DFT results

EAM (force field) predicts that L10 AuCu has a volume of 14 Å^3/atom. When it is measured, the volume is 14.39 Å³/atom (diffraction).
HSE gives ordered PbZr0.5Ti0.5O3 (R3) a volume of 19 Å^3/atom.
GGA-PBEsol gives ordered Zr0.5Ti1.5As (I4/mmm) a volume of 16 Å^3/atom.
r²SCAN predicts that SbCl3 (P63/m) has a volume of 30 Å^3/atom.
LDA gives hexagonal tripotassium antimonide a volume of 39 Å^3/atom. Experiment gives it a volume of 42.02 Å³/atom (diffraction).
GGA-PBEsol gives otavite (cadmium(II) carbonate) (R-3c) a volume of 11 Å^3/atom. Experiment gives it a volume of 11.39 Å³/atom (diffraction).
GGA-PBEsol gives TaWTi2 (F-43m) a volume of 16 Å^3/atom.
GGA-PBE predicts that C15 ZrMo2 (Fd-3m) has a volume of 18 Å^3/atom. In the lab, it shows a volume of 18.15 Å³/atom (diffraction).
GGA-PBEsol gives rock-salt tin monoarsenide a volume of 23 Å^3/atom.
PBEsol+D3(BJ) gives rock-salt boron monophosphide a volume of 10 Å^3/atom. Measurements on BP (F-43m) find a volume of 11.68 Å³/atom (diffraction).
r2SCAN+rVV10 gives CsSnBrCl2 (P21/c) a volume of 35 Å^3/atom.
r2SCAN+rVV10 gives K3NbWO7 (P21/m) a volume of 15 Å^3/atom.
r²SCAN gives CuTiS2 (P-3m1) a volume of 15 Å^3/atom.
RPBE gives CsCl-type IrAl a volume of 14 Å^3/atom.
GGA-PBEsol predicts that iridium(IV) oxide (P-3m1) has a volume of 13 Å^3/atom. As measured, IrO2 (P42/mnm) has a volume of 10.68 Å³/atom (diffraction).
LDA predicts that HfCu2In (Fm-3m) has a volume of 15 Å^3/atom.
r2SCAN+rVV10 predicts that TlBaLaCl6 (P-6) has a volume of 27 Å^3/atom.
r²SCAN gives 3C-metallic silver a volume of 17 Å^3/atom. Experiment gives it a volume of 17.05 Å³/atom (293 K, diffraction).
rigid-ion Morse (force field) gives MgZnO2 (P3m1) (+0.75% biaxial strain in the (0001) plane) a volume of 12 Å^3/atom.
LDA gives ordered PbSe0.125Te0.875 (C2/m) (ε_[010] = +1.6%, uniaxial) a volume of 32 Å^3/atom.
GGA-PBEsol predicts that YScIn2N4 (R-3m) has a volume of 13 Å^3/atom.
r²SCAN gives Ca2CdTeO6 (P21/c) a volume of 13 Å^3/atom.
r²SCAN gives anti-rutile dititanium nitride a volume of 12 Å^3/atom. In the lab, Ti2N (P42/mnm) shows a volume of 12.37 Å³/atom (diffraction).
r²SCAN predicts that BaPdO2 (P4/mmm) has a volume of 16 Å^3/atom.